Computed values

We ran an estimate of Ce³⁺'s light (PBEsol ΔSCF and a learned potential's force constants, scaled to measurement) on Gd2O2(CO3) [Cmcm] and found that its predicted energy of the 5d–4f luminescence of Ce³⁺ is 3.10 eV.

When AlCaLuO₄ [Pnma, orthorhombic] (site: Lu) is calculated with an estimate of Ce³⁺'s light (r2SCAN+U ΔSCF and a learned potential's force constants, scaled to measurement), the predicted energy of the 5d–4f luminescence of Ce³⁺ is 2.65 eV.

We ran an estimate of Ce³⁺'s light (PBEsol ΔSCF and a learned potential's force constants, scaled to measurement) on LiSrGaN2 [C2/m] and found that its predicted energy of the 5d–4f luminescence of Ce³⁺ is 2.29 eV.